MnV2O4 (cubic spinel, Fd-3m, 56 atoms per cell, 298 K) | measured | unit-cell volume 618 Å³
C11H9 (P-1, Z = 4, 150 K, diffraction) | measured | unit-cell volume 746.8 Å³
Y(FeB)2 (I4/mmm, Z = 2) | measured | unit-cell volume 120.1 Å³
LiNiO2 (rhombohedral, R-3m, 12 atoms per cell, hexagonal axes) | measured | unit-cell volume 102 Å³
CeBRh3 (Pm-3m, Z = 1, polycrystal, powder X-ray diffraction) | measured | unit-cell volume 73.03 Å³
KDy(MoO4)2 (orthorhombic layered, Pbcn, Z = 4, single crystal, 100 K, Pbcn setting, single-crystal XRD) | measured | unit-cell volume 730.8 Å³
Li2BiAu (F-43m, Z = 4, diffraction) | measured | unit-cell volume 294.1 Å³
CeRhBi (orthorhombic TiNiSi-type, Pnma, Z = 4) | measured | unit-cell volume 280.7 Å³
LiNbO3 (trigonal R3c, R3c, hexagonal axes, 30 atoms per cell, 298 K) | measured | unit-cell volume 317.9 Å³
ZnPbF6 (R-3, hexagonal axes, Z = 3, diffraction) | measured | unit-cell volume 332.6 Å³
C22H12N6NiS4 (P-1, 45 atoms per cell, 293 K, diffraction) | measured | unit-cell volume 545.1 Å³
CuInSe2 (chalcopyrite, I-42d, Z = 4, 300 K) | measured | unit-cell volume 384.9 Å³